First-principles data

At the r2SCAN+U level, monoclinic CuMg(SO₄)₂ in P2₁/c shows an average QTAIM atomic volume of Cu of 10.3 Å³, an average QTAIM atomic volume of Mg of 4.7 Å³, an average QTAIM atomic volume of S of 3.4 Å³ and an average QTAIM atomic volume of O of 14.5 Å³.
Experimentally, Mg2SiO4 (Pnma) at ambient pressure has a volume of 10.37 Å³/atom (298 K, diffraction). According to MS1, Mg2SiO4 in Cmc21 (at 10 GPa) has a volume of 8.3 Å3/atom.
According to r2SCAN with HSE06 band edges, Zr on Tb's site in Tb3WO6(BO3) in P63 (remark: further charges may be stable; 4f levels left out) has a charge-state transition level (+/0) referenced to the VBM of 3.95 eV and a charge-state transition level (+/0) under the CBM of 0.91 eV.
According to r2SCAN, HfCu6Zn6 in Immm has a volume of 13.3 Å3/atom.
According to HSE06, monoclinic CsI₄ in P2₁/c has a theoretical lowest direct bandgap of 2.51 eV, a theoretical SOC-corrected band gap of 2.29 eV and a theoretical smallest same-k valence-to-conduction gap with SOC of 2.32 eV.
At the PBEsol level, tetragonal Rh₅Cu in P4/mmm (at p = 4 GPa) shows a lowest Γ-point phonon frequency excluding acoustic modes (imaginary reported as negative) of 97.25 cm^-1.
At the r2SCAN+U level, tetragonal Rb₂CeCoO₄ in I4̄ shows an antiferromagnetic-to-paramagnetic transition temperature of 2.6 K, a mean-field transition temperature TMF of 4.0 K, a Weiss constant θ of -8.1 K, a total magnon bandwidth W_mag of 1.0 meV, a spin-wave velocity along the fastest direction of 0.63 km/s and a lowest magnon velocity of 0.28 km/s.
At the r2SCAN level, an orthorhombic SnSi₃C₂Ge₂(110) slab in Fmm2 (slab thickness = 7.4 Å) shows a mean nearest-neighbor separation of 2.038 Å, an extent of the slab's atomic coordinates along the surface normal of 7.410 Å and a smallest interatomic separation of 1.788 Å.
According to r2SCAN+rVV10, marcasite-type CuSe₂(010)/orthorhombic Rb₂ZnCl₄(010) has a shortest nearest-neighbor distance across the interface of 2.51 Å and an interface dipole potential of 0.20 eV.
According to r2SCAN, orthorhombic Mo₂Co₃Ir₃ in Amm2 has a n(Mo 4d) per atom summed over filled states of 5.3, an occupied Mo 4d band centre relative to EF of -3.46 eV, a n(Co 3d) per atom summed over filled states of 7.7, an occupied Co 3d band centre relative to EF of -2.41 eV, a n(Ir 5d) per atom summed over filled states of 7.8 and an occupied Ir 5d band centre relative to EF of -4.08 eV.
At the r2SCAN+rVV10 shifted to the HSE06 gap level, monoclinic C₇H₅BrO₂ in P2₁/c shows a long-wavelength limit of the optical refractive index n∞ of 1.89, a high-frequency dielectric constant of 3.57, a real refractive index (589 nm) of 1.97, a static electronic birefringence of 0.310, a double refraction for 589 nm light of 0.344 and an Abbe coefficient of 12.
At the r2SCAN+rVV10 level, monoclinic C₂₂H₁₄O₃ in Cc shows a shortest C–H bond length of 1.07 Å, a nearest-neighbour spacing d(C–C) of 1.20 Å and a shortest C–O bond length of 1.24 Å.
At the r2SCAN level, orthorhombic SrAu in Pnma shows a strontium electric field gradient (Vzz) of -3.09 ×10²¹ V/m², a Sr-site field-gradient asymmetry parameter of 0.80, a Sr NQCC (absolute value) of 22.8 MHz and a highest Sr NQR frequency of 3.59 MHz.
At the r2SCAN shifted to the HSE06 gap level, monoclinic Li₄Ca₃Ge₂N₆ in C2/m shows a principal index of refraction at λ = 589 nm with vibration direction 31° from c of 2.20, an index of refraction at 29° to the a-axis for a wavelength of 589 nm of 2.27 and a refractive index along the b axis at 589 nm of 2.27.
At the r2SCAN level, O on C's site next to P on Si's site in 4H-SiC in P63mc shows a lowest energy found at a separation of 3.61 Å relative to the nearest-neighbor pair (charge state +3) of -0.84 eV.
At the r2SCAN level, monoclinic Ca₂Ir₂GaGe₃ in Cm shows a reflectance at 450 nm of 41 %, a reflectance at 550 nm of 47 %, a reflectance at 633 nm of 49 % and a reflectance at 650 nm of 50 %.
At the r2SCAN level, Mg2PdZn in Cmcm shows a Pd NQCC (absolute value) of 54.0 MHz, a highest Pd NQR frequency of 15.2 MHz, a zinc electric field gradient (Vzz) of -8.10 ×10²¹ V/m², a Zn-site field-gradient asymmetry parameter of 0.64, a Zn NQCC (absolute value) of 23.9 MHz and a highest Zn NQR frequency of 6.71 MHz.
According to PBEsol, antiperovskite Sc3InN in Pm-3m (-2.4% uniaxial strain along [110]) has a lowest Γ-point phonon frequency excluding acoustic modes (imaginary reported as negative) of 150.9 cm^-1.
At the LDA level, monoclinic Mg₂ZnCdSe₄ in Cm shows a ΔEf of -0.91 eV/atom.
According to r2SCAN+rVV10, La6Sn2SbSe3 in C2/m has an elastic stiffness constant C11 of 135 GPa, an elastic stiffness constant C12 of 22.0 GPa, an elastic stiffness constant C13 of 20.7 GPa, an elastic stiffness constant C22 of 101 GPa, an elastic stiffness constant C23 of 57.6 GPa and an elastic stiffness constant C33 of 100 GPa.
According to r2SCAN+rVV10, BaPdSb in P-6m2 has a ρλ figure of merit along the worst transport axis of 76.0 ×10⁻¹⁶ Ω m².
At the r2SCAN level, orthorhombic CeP₂O₇ in P2₁2₁2₁ shows a distance to the convex hull of 0.0 meV atom⁻¹, a cohesive energy of 5.85 eV/atom and a ρ of 3.16 g/cm3.
At the r2SCAN+rVV10 with HSE06 band edges level, Si_{Ga} in tetragonal Ag₂InGaTe₄ in I4̄ (optimal growth conditions for forming the defect) shows a formation energy in the +1 charge state with the Fermi level at the valence band maximum of 0.00 eV, a formation energy in the 0 charge state with the Fermi level at the valence band maximum of 1.13 eV and a formation energy in the -1 charge state with the Fermi level at the valence band maximum of 2.33 eV.
According to PBEsol+DMFT, Cl_{N} in tetragonal BaPdN in P4₂/mmc (site fraction 1/8) has a highest long-lived on-site d-electron moment in the paramagnetic (PM) phase of 0.053 μ_B and a largest unscreened (instantaneous) d-shell local moment of 0.738 μ_B.
According to r2SCAN, the (310) surface of MgCd2S3 in Cmc21 (ending in MgCd2S3 over MgCd2S3, from the bulk band edges) has a surface electron affinity (EA) of 4.18 eV.
At the r2SCAN level, cubic KCaIrH₆ in F4̄3m shows a r2SCAN Eg w/o SOC of 3.61 eV.
According to ensemble Monte Carlo (on r2SCAN's valleys corrected by HSE06), orthorhombic SiSeS in Pmmn (bands: hse06, direction: fastest, kelvin: 300, field: 100, length: 50) has a longitudinal electron mobility (∥ E, Monte Carlo) of 290 cm² V⁻¹ s⁻¹.
According to r2SCAN + spin-orbit coupling, orthorhombic Zr₃Co₂Ir in Cmmm has an orbital magnetic moment of cobalt with spins along c of 0.054 μ_B and a cobalt orbital moment m_orb for S ∥ a of 0.055 μ_B.
According to r2SCAN, orthorhombic AgZnF₃ in Cmcm has a shortest Zn–F bond length of 1.98 Å and a shortest Ag–F bond length of 2.28 Å.
At the r2SCAN level, hexagonal SmCo₃Ga₂ in P6/mmm shows a total magnetization excluding 4f moments of 0.00 μB per formula unit.
According to SOGGA, Bi_{Si} in monoclinic LiGaSi₂O₆ in C2/c (site fraction 1/8) has a total spin magnetic moment of the cell of 1 μ_B and a highest spin moment of any atom of 0.214 μ_B.
According to r2SCAN+rVV10, In2Bi in Immm has a volume-normalised absorption cross-section of a small spherical particle in water over 400–700 nm of 8.7 μm²/μm³ and a volume-normalised absorption cross-section of a small spherical particle in water over 700–1350 nm of 1.7 μm²/μm³.